First-principles data

titanium vanadium tin carbide (TiVSnC) (P3̄m1, trigonal); r2SCAN meta-GGA; Ti-3d N(E_F) per eV per Ti atom: 0.59; V-3d N(E_F) per eV per V atom: 0.95; Sn-5s N(E_F) per eV per Sn atom: 0.027; Sn-5p N(E_F) per eV per Sn atom: 0.16; C-2p N(E_F) per eV per C atom: 0.061
erbium molybdenum boride (ErMoB₄) (Pbam, orthorhombic); r2SCAN meta-GGA; elastic stiffness C44: 212 GPa; elastic stiffness C55: 209 GPa; elastic stiffness C66: 220 GPa
ScTi₂ intermetallic (Cmcm, orthorhombic); r2SCAN meta-GGA; shear modulus: 40.1 GPa; E: 103 GPa; Poisson's ratio (μ): 0.29; theoretical density: 3.94 g/cm3; B: 81.9 GPa; Ranganathan–Ostoja-Starzewski anisotropy index: 0.45
Hf₂Si(101)/NbAs(001) interface; r2SCAN+rVV10; shortest interatomic distance across the interface: 2.48 angstrom
Ni₃Sb₂Te₂ (C2/m, monoclinic), 121Sb Mössbauer spectrum; r2SCAN meta-GGA; Sb isomer shift relative to InSb: -0.73 mm/s; Sb quadrupole coupling constant: -5.63 mm/s; antimony electric field gradient (V_zz): 12.8 ×10²¹ V/m²; asymmetry parameter η of the Sb EFG tensor: 0.15
α-Ca₃Al₂N₄, (100) surface plane, Ca-terminated, with N beneath, from the bulk band edges; HSE06 hybrid DFT; surface EA: 0.73 eV
yttrium scandium phosphide (YSc₅P₆) (C2/m, monoclinic); r2SCAN meta-GGA; worst-axis ρ_0λ: 56.2 ×10⁻¹⁶ Ω m²
copper aluminum fluoride (CuAlF₆) (R3̄, rhombohedral), 300 K; r2SCAN meta-GGA; lattice thermal conductivity: 16 W/mK; lattice thermal conductivity κ_l in the absence of isotopic disorder: 16 W/mK; lattice thermal conductivity at a grain size of 100 nm: 11 W/mK; phonon thermal diffusivity D_ph: 5.3 mm²/s; C_V per unit volume: 3.05 MJ/(m³ K); heat-capacity-weighted relative anharmonic linewidth (% of phonon frequency): 1.2
lithium zinc indium sulfide (LiZn₂InS₄) (I4̄2m, tetragonal); r2SCAN meta-GGA; lithium electric field gradient (V_zz): -0.023 ×10²¹ V/m²; asymmetry parameter η of the Li EFG tensor: 0.00; Li quadrupolar coupling constant C_Q (absolute value): 0.023 MHz; highest ν_NQR(Li): 0.011 MHz; zinc electric field gradient (V_zz): 0.80 ×10²¹ V/m²; asymmetry parameter η of the Zn EFG tensor: 0.00
PbInMoF6 (P-31c); HSE06 hybrid DFT; computed E_g: 3.09 eV
Mg₂GaSbN₄ (Pmn2₁, orthorhombic), nitrogen vacancy (V_N), Wyckoff position 2a at (0, 0.34, 0.13), chemical potentials set by the host's decomposition phases; r2SCAN with HSE06 band edges (remark: further charges may be stable); formation energy (charge +2, Fermi level at VBM): -0.52 eV; formation energy (charge +1, Fermi level at VBM): -0.35 eV
SrCaTeO₅ (Cm, monoclinic); HSE06 hybrid DFT (remark: doubtful: it includes the strain energy of another functional's geometry); heat of formation: -2.14 eV/atom
Ga₂AlBAs₄ (I4̄2m, tetragonal); GFN1-xTB (tight binding); frequency of the lowest Γ-point optical mode (negative values denote imaginary frequencies): 59.93 cm⁻¹
scandium beryllium phosphide (ScBeP) (P6₃/mmc, hexagonal); r2SCAN meta-GGA; net spin moment: 0.00 μB/atom
KZn(BH4)3 (R3); r2SCAN meta-GGA; in-plane electron effective mass m*_ab: 1.2 m0; effective mass of electrons along the crystallographic c axis: 0.90 m0
HfTiO4 (P1), holes; r2SCAN + SOC; Seebeck coefficient at room temperature and a carrier concentration of 1e+18 cm⁻³: 704 uV/K; Seebeck coefficient at room temperature and a carrier concentration of 1e+19 cm⁻³: 506 uV/K; Seebeck coefficient at room temperature and a carrier concentration of 1e+20 cm⁻³: 311 uV/K; Seebeck coefficient at room temperature and a carrier concentration of 1e+21 cm⁻³: 136 uV/K
Y₂Cu₃Ga intermetallic (Imm2, orthorhombic); r2SCAN meta-GGA; absorption cross section per unit volume of a small sphere in water from 400 to 700 nm: 33 μm²/μm³; absorption cross section per unit volume of a small sphere in water from 700 to 1350 nm: 4.3 μm²/μm³
BiFeSbO₆ (P312, trigonal); HSE06 hybrid DFT; maximum magnitude of the atomic-sphere moment μ(Fe): 3.96 μB
gamma-InSe (R3m, rhombohedral); r2SCAN meta-GGA; ε_∞ (r2SCAN): 7.22 [measured: electronic permittivity 7 (layered, along c, reflectivity)]
bismuth nickel oxide (BiNi₂O₄) (Fd3̄m, cubic); r2SCAN meta-GGA; net spin moment: 0.44 μB/atom
InSb3F18 (P-3c1); r2SCAN+rVV10; heat of formation: -2.53 eV/atom
AgAlSiSe4 (I-4); r2SCAN+rVV10; K/G: 2.33; longitudinal sound velocity v_L: 3.69 km s⁻¹; shear-wave speed c_s: 1.93 km s⁻¹; average acoustic velocity: 2.16 km s⁻¹; Debye temperature T_D: 220 K; κ_min: 0.49 W/mK
KAgCl2 (P21/c); r2SCAN+rVV10; energy separation ΔE to the next valence band: 0.11 eV
MgLa2Y (I-4m2), neutral Mg-on-La antisite (site 2 of 2), 36-atom cell; r2SCAN meta-GGA; mean outward relaxation of the nearest neighbours around the defect: -0.044 angstrom; greatest distance moved by any host atom: 0.139 angstrom